CuSi4P3 in No. 160 | r2SCAN | magnetization M: 0.00 μ_B/atom
Li2CuCoO4 in No. 10 | r2SCAN+U | magnetization M: 0.00 μ_B/atom
HfZrN2 in P-6m2 | PET-OMAD-S (machine-learned potential) | arithmetic mean of the Voigt and Reuss shear moduli: 149.3 GPa | VRH Young's modulus: 369.8 GPa | single-crystal elastic constant C11: 444.8 GPa | single-crystal elastic constant C12: 148.9 GPa | single-crystal elastic constant C13: 119.5 GPa | single-crystal elastic constant C33: 458.1 GPa
LiCo2Ga4 in I4/mmm | PBE | ρ: 6.94 g/cm^3 | E_hull (compound itself excluded from the hull): 51 meV/atom | atomization energy per atom: 3.39 eV atom⁻¹ | D(EF): 0.63 per eV per atom
LiBi in No. 123 | r2SCAN | magnetization M: 0.00 μ_B/atom
antifluorite Li2Te in Fm-3m, at 3 GPa | WC | volume: 20.8 A^3/atom [lab value: Li2Te (Fm-3m) at ambient pressure: volume 22.93 Å³/atom (diffraction)]
Pd2SbPo in No. 187 | r2SCAN | formation energy per atom: -0.34 eV atom⁻¹
Pd6As2P in No. 12 | r2SCAN | calculated electronic band gap: 0.00 eV
rubidium uranate in No. 139 | r2SCAN+rVV10 | ρ: 6.02 g/cm^3 | E_hull (compound itself excluded from the hull): -91 meV/atom | atomization energy per atom: 5.60 eV atom⁻¹
HfTiZn2Al4 in No. 123 | r2SCAN | lowest principal value of ρe-ph at 300 K from the r2SCAN functional: 6.13 μΩ·cm | resistivity anisotropy ρ_max/ρ_min (r2SCAN): 1.27 | ρph(77 K) from Ziman's formula with r2SCAN: 0.73 μΩ·cm | r2SCAN phonon-limited TCR at 300 K: 0.395 % per K | r2SCAN Drude scattering time τ at 300 K: 24.9 fs | Drude plasma frequency calculated with r2SCAN: 5.24 eV
BiNbO4 in C2 | r2SCAN | ρ: 6.55 g/cm^3 | E_hull (compound itself excluded from the hull): 104 meV/atom | atomization energy per atom: 5.52 eV atom⁻¹ [lab value: BiNbO4 (phase not stated): density 7.297 g/cm³ (from XRD lattice parameters)]
Ce2CrReN6 in No. 107 | r2SCAN | ρ: 8.68 g/cm^3 | E_hull (compound itself excluded from the hull): 179 meV/atom | atomization energy per atom: 5.66 eV atom⁻¹ | D(EF): 0.26 per eV per atom